Calculated properties

r2SCAN+rVV10 predicts that O1-NiO2 ([11-20], [1-100] shear strain component = +1.12%) (remark: doubtful) has a hole mass (harmonic mean over directions) of 3.540 m_e. r2SCAN+rVV10 gives monolayer MoTe2 on NiAl(110) a unrelaxed work of separation of 0.714 J/m², a spacing of 2.68 Å, a work function of the contact of 4.89 eV and a change of vacuum level on adding the sheet of -0.663 eV. r2SCAN + spin-orbit coupling predicts that free holes in monoclinic Zr(H2PO4)(PO4)·2H2O (space group P21) (remark: The holes are so heavy that they may hop rather than move in bands, which the calculation assumes) has a highest power factor over relaxation time (300 K) of 8.5 ×10¹⁰ W/(m K² s), a highest power factor over relaxation time (600 K) of 17 ×10¹⁰ W/(m K² s) and a highest power factor over relaxation time (900 K) of 20 ×10¹⁰ W/(m K² s). DFT-r2SCAN gives orthorhombic C1 Ca4 N4 (space group Pnma) (remark: without LO-TO splitting) a highest zone-center phonon frequency of 2051 cm⁻¹. In the lab, C1 Ca4 N4 (Pnma) shows a highest zone-centre phonon of 1986 cm⁻¹ (powder, IR absorption). DFT-PBEsol predicts that WAg2 (space group Immm) has a lowest optical phonon at the zone centre (negative if imaginary) of 86.96 cm⁻¹. DFT-r2SCAN predicts that rhombohedral C3 Hf4 P1 (space group R-3m) has a states at Fermi level with spin-orbit coupling of 0.13 per eV per atom and a cohesive energy with spin-orbit coupling of 7.44 eV/atom. DFT-r2SCAN gives Tb11Pd4In9 (space group Cmmm) a states at the Fermi level per eV per atom of its element (Tb 5d) of 0.70, a states at the Fermi level per eV per atom of its element (Pd 4d) of 0.11, a states at the Fermi level per eV per atom of its element (In 5s) of 0.034 and a states at the Fermi level per eV per atom of its element (In 5p) of 0.29. DFT-r2SCAN predicts that tetragonal Ca2 Ga1 Pd4 Si3 (space group P-4m2) (remark: metallic, and in good metals electrons carry most of the heat) has a bulk over shear modulus of 3.26, a longitudinal sound speed of 5.04 km/s, a transverse sound speed of 2.35 km/s, a mean sound speed of 2.65 km/s, a Debye temperature of 302 K and a minimum lattice thermal conductivity of 0.80 W/(m K). DFT-r2SCAN gives tetragonal Au4 Ba2 Cu1 Ge3 (space group P-4m2) an elastic constant (C11) of 125 GPa, an elastic constant (C12) of 37.1 GPa, an elastic constant (C13) of 62.1 GPa, an elastic constant (C33) of 105 GPa, an elastic constant (C44) of 33.7 GPa and an elastic constant (C66) of 16.1 GPa. DFT-r2SCAN predicts that In4AlP5 (space group I-4) has a calculated band gap of 1.54 eV. Measurements on Al0.2In0.8P (P63mc) find a band gap of 1.8 eV (nanostructure, 300 K, broad cathodoluminescence peak assigned to the shell). DFT-HSE06 predicts that the (001) surface of tetragonal SrHfO3 (space group I4/mcm) (ending in HfO2 over SrO, from the bulk band edges) has a surface ionization energy of 6.28 eV. r2SCAN+rVV10 shifted to the HSE06 gap predicts that monoclinic I3 Nb1 O1 (space group C2) has a calculated onset above band gap of 0.35 eV, an onset of direct absorption at 10 per μm of 2.14 eV, a direct absorption at 589 nm of 7.1 per μm and an efficiency of an ideal solar cell 0.5 μm thick by direct absorption of 22.5 %.